First-principles data

At the DFT (r2SCAN) level, GaCs2P3O10 [P21/c, No. 14] shows a mean Bader basin volume (Cs) of 37.4 Å³, a mean Bader basin volume (Ga) of 6.8 Å³, a mean Bader basin volume (P) of 2.9 Å³ and a mean Bader basin volume (O) of 16.6 Å³.

At the DFT (r2SCAN) level, Th4Sm2LaN7 [P63/mmc, No. 194] shows a volume of 17.2 Å³ per atom.

According to DFT (r2SCAN), PuB2 [P6/mmm] has a volume of 11.8 Å³ per atom. When it is measured, the volume is 11.38 Å³/atom (diffraction).

According to r²SCAN's bands fitted to HSE06's (with spin-orbit coupling), CoVSi [F-43m, No. 216] (temperature: 300, bands: hse06, carriers: holes, doping: 19) has a band gap of the bands used, in HSE06 with spin-orbit coupling of 1.50 eV.

According to r²SCAN+rVV10, AuRbI2Cl2 [P21/c, No. 14] has a mean Bader charge (Rb) of 0.86 e, a mean Bader charge (Au) of 0.48 e, a mean Bader charge (I) of -0.21 e and a mean Bader charge (Cl) of -0.46 e.

According to hybrid DFT (HSE06), Cs6H2Br3F [C2/m, No. 12] has a theoretical band gap of 4.24 eV.

At the r²SCAN+rVV10 level, PuLi2NaBr8 [P-1, No. 2] shows a hole mass (at 11° from b) of 2.5 m_e, a hole mass (at 6° from the normal to the ab plane) of 7.6 m_e and a hole mass (at 11° from the normal to the bc plane) of 23 m_e.

At the DFT (r2SCAN) level, Sr2B5O9(OH)·H2O [P1] shows an energy above hull of 0.0 meV/atom, a cohesive energy of 5.98 eV/atom and a density of 3.23 g/cm³.

According to r²SCAN+U, HfMnSr2O6 [C2/m, No. 12] (at 300 K) has a frequency below which heat is carried in 100 nm grains (50%) of 149 cm-1 and a frequency below which heat is carried in 100 nm grains (90%) of 386 cm-1.

According to MACE-MPA-0 (machine-learned potential), PtRhLaCa [Amm2, No. 38] has a lowest optical phonon at the zone centre (negative if imaginary) of 61.03 cm⁻¹.

According to DFT (PBEsol), ZnPb3S3Te [R3m, No. 160] has an energy of formation of -0.42 eV per atom.

According to DFT (r2SCAN), Cu3Sr2Si5 [Ibam, No. 72] has a plasma frequency of 3.75 eV, a rms Fermi velocity of 6.63 ×10⁵ m/s, a resistivity times mean free path of 25.4 ×10⁻¹⁶ Ω m², a lowest plasma frequency of 2.74 eV, a highest plasma frequency of 4.79 eV and a resistivity times mean free path along best axis of 16.1 ×10⁻¹⁶ Ω m².